## Ag4Zn2Ga (Cmmm)
r2SCAN meta-GGA results
energy above the hull (EAH): 69 meV atom⁻¹
atomization energy per atom: 2.44 eV/atom
electronic density of states at the Fermi level N(E$_{F}$): 0.30 per eV per atom
bare Sommerfeld coefficient: 4.97 mJ/(mol K²)
mass per unit volume: 8.80 g/cm^3

## t-PtBi$_{2}$
r2SCAN+rVV10 results
energy above the hull (EAH): 51 meV atom⁻¹
atomization energy per atom: 3.96 eV/atom
electronic density of states at the Fermi level N(E$_{F}$): 0.30 per eV per atom
bare Sommerfeld coefficient: 2.13 mJ/(mol K²)
mass per unit volume: 13.05 g/cm^3
formation energy per atom including spin-orbit coupling: -0.161 eV/atom
lab value: PtBi2 (Pa-3): Sommerfeld coefficient 2.001 mJ/(mol K²) (by relaxation calorimetry, on a single crystal); PtBi2 (pyrite, Pa-3): density 13.526 g/cm³ (298 K)

## Ac2AsBr2 (R-3m)
r2SCAN+rVV10 results
energy above the hull (EAH): 13 meV atom⁻¹
atomization energy per atom: 4.74 eV/atom
electronic density of states at the Fermi level N(E$_{F}$): 0.31 per eV per atom
bare Sommerfeld coefficient: 3.65 mJ/(mol K²)
mass per unit volume: 6.48 g/cm^3
formation energy per atom including spin-orbit coupling: -1.992 eV/atom

## molybdenum nickel phosphide Mo$_{2}$NiP (C2/m, no. 12)
r2SCAN meta-GGA results
energy above the hull (EAH): 19 meV atom⁻¹
atomization energy per atom: 5.24 eV/atom
electronic density of states at the Fermi level N(E$_{F}$): 0.61 per eV per atom
bare Sommerfeld coefficient: 5.76 mJ/(mol K²)
mass per unit volume: 8.97 g/cm^3

## rubidium lead rhodium fluoride Rb$_{2}$PbRh$_{3}$F$_{12}$ (R$\bar{3}$m, no. 166)
r2SCAN meta-GGA results
energy above the hull (EAH): 54 meV atom⁻¹
atomization energy per atom: 3.90 eV/atom
electronic density of states at the Fermi level N(E$_{F}$): 0.25 per eV per atom
bare Sommerfeld coefficient: 10.4 mJ/(mol K²)
mass per unit volume: 5.21 g/cm^3
formation energy per atom including spin-orbit coupling: -2.148 eV/atom

## Ti$_{4}$CuGa$_{3}$ intermetallic (P4/mmm, no. 123)
r2SCAN meta-GGA results
energy above the hull (EAH): 39 meV atom⁻¹
atomization energy per atom: 4.32 eV/atom
electronic density of states at the Fermi level N(E$_{F}$): 0.46 per eV per atom
bare Sommerfeld coefficient: 8.64 mJ/(mol K²)
mass per unit volume: 6.36 g/cm^3

## TiNb$_{6}$Rh intermetallic (Cmmm, no. 65)
r2SCAN meta-GGA results
energy above the hull (EAH): 78 meV atom⁻¹
atomization energy per atom: 6.23 eV/atom
electronic density of states at the Fermi level N(E$_{F}$): 1.03 per eV per atom
bare Sommerfeld coefficient: 19.36 mJ/(mol K²)
mass per unit volume: 8.55 g/cm^3

## SrZrRh intermetallic (P4/nmm, no. 129)
r2SCAN meta-GGA results
energy above the hull (EAH): 103 meV atom⁻¹
atomization energy per atom: 4.79 eV/atom
electronic density of states at the Fermi level N(E$_{F}$): 1.07 per eV per atom
bare Sommerfeld coefficient: 7.59 mJ/(mol K²)
mass per unit volume: 5.77 g/cm^3